HSE06 predicts that hexagonal TiB2 has an elastic constant C33 of 494 GPa, an elastic constant C44 of 279 GPa and an elastic constant C66 of 318 GPa. In the lab, TiB2 (P6/mmm) shows a C33 of 458.1 GPa (single crystal, 300 K), a C44 of 250 GPa (single crystal) and a C66 of 299 GPa (single crystal, 300 K, rectangular parallelepiped resonance).

r²SCAN+rVV10 and r²SCAN gives ZrSe2S (P2_1/m, monoclinic) a hole Frohlich coupling of 0.949, a hole polaron binding of 26 meV and a hole polaron mass of 1.8 m_e.

r²SCAN predicts that CaPtIn2 (Cmcm) has a plasma energy (a) of 5.0 eV, a plasma energy (b) of 3.9 eV and a plasma energy (c) of 5.7 eV.

r²SCAN predicts that KLuYSbO6 (C2) has a shear modulus of 36 GPa and a Young's modulus of 91 GPa.

r²SCAN+rVV10 with HSE06 band edges predicts that WTeS on HgI2 (remark: this method failed a lab check: barrier for holes) has a hole barrier from the lower sheet into the upper of -0.392 eV.

r²SCAN+rVV10 predicts that amorphous In35Zn26W20Sn19 oxide (remark: a learned potential made the glass; this method failed its lab check; its conductivities tend to be low) has a Allen-Feldman thermal conductivity (100 K) of 0.400 W/(m K), a Allen-Feldman thermal conductivity (150 K) of 0.518 W/(m K), a Allen-Feldman thermal conductivity (200 K) of 0.599 W/(m K), a Allen-Feldman thermal conductivity (250 K) of 0.656 W/(m K), a Allen-Feldman thermal conductivity (400 K) of 0.745 W/(m K) and a Allen-Feldman thermal conductivity (500 K) of 0.772 W/(m K).

r²SCAN gives Ga2IrRhCa (I-4m2, tetragonal) a mean Bader charge (Ca) of 1.46 e, a mean Bader charge (Rh) of -0.71 e, a mean Bader charge (Ir) of -1.14 e and a mean Bader charge (Ga) of 0.19 e.

HSE06 gives ScSiS3 (P-31m) a calculated least direct gap of 1.93 eV.

r²SCAN gives RuAgCaF6 (P4_2nm, tetragonal) a site moments (Ru) of 0.65 μB.

r²SCAN predicts that Y2GeSi (P2_1/m, monoclinic) has an interband ε2 (3 eV) of 16 and an interband ε2 (5 eV) of 8.9.

r²SCAN gives Ag3GaP2O8 (C2/m, monoclinic) a magnetic moment of 0.00 μB/atom.

r²SCAN predicts that WLaO4F (C2/m, monoclinic) has a formation energy of -3.14 eV/atom.

HSE06 gives Nb2Li3S11 (C2/c, monoclinic) an electron effective mass of 1.41 m_e.

r²SCAN gives La2Cu3Au (Fmmm) a mean Bader charge (La) of 1.51 e, a mean Bader charge (Cu) of -0.59 e and a mean Bader charge (Au) of -1.25 e.

r²SCAN predicts that CuPd6Mg (P4/mmm, tetragonal) has a field gradient Vzz (Mg) of -0.04 ×10²¹ V/m², a field gradient Vzz (Cu) of -0.32 ×10²¹ V/m², a field gradient's asymmetry (Cu) of 0.00, a quadrupole coupling size (Cu) of 1.73 MHz and a highest NQR line (Cu) of 0.864 MHz.

r²SCAN, against HSE06's band edges predicts that a nitrogen substitutional on oxygen (N_O) in V2MgRb2Cs4O8Te (P-3m1, trigonal) has a dopant acceptor level above the valence-band top of 0.64 eV and a defect's deepest level, from the nearer band edge of 0.64 eV.

HSE06 gives the AlAg2BS4 (101) surface (I-4, tetragonal) (outermost layer Ag, subsurface S, from the bulk band edges) a surface ionization energy of 6.11 eV.

r²SCAN+rVV10 predicts that EuCaBaSb2 (Cmc2_1, orthorhombic) has a volume of 36.9 Å³/atom.

r²SCAN predicts that AlZnAg2 (Pmm2, orthorhombic) has a states at the Fermi level per eV per atom of its element (Ag 4d) of 0.041, a states at the Fermi level per eV per atom of its element (Zn 3d) of 0.009 and a states at the Fermi level per eV per atom of its element (Al 3p) of 0.37.

r²SCAN gives Al2Co3Si (P-3m1, trigonal) a volume of 11.0 Å³/atom.

r²SCAN+U gives GeVF5 (C2/c, monoclinic) a calculated band gap of 1.40 eV.

r²SCAN gives AgLa2P2O (C2/m, monoclinic) an elastic constant (C11) of 113 GPa, an elastic constant (C12) of 59.2 GPa, an elastic constant (C13) of 38.9 GPa, an elastic constant (C22) of 177 GPa, an elastic constant (C23) of 63.8 GPa and an elastic constant (C33) of 169 GPa.

HSE06 gives Ir2Ca3Ge3 (Cmcm, orthorhombic) a calculated band gap of 0.00 eV.

HSEsol predicts that zinc-blende ZnS (F-43m, cubic) (remark: of the electrons alone, at long wavelengths) has a refractive index of 2.29 and a birefringence of 0.000. In experiments on it, the refractive index is 2.37 (sphalerite, at 589 nm, mineral). In experiments on ZnS (wurtzite, P63mc), the size of the birefringence is 0.004 (single crystal, at 1400 nm).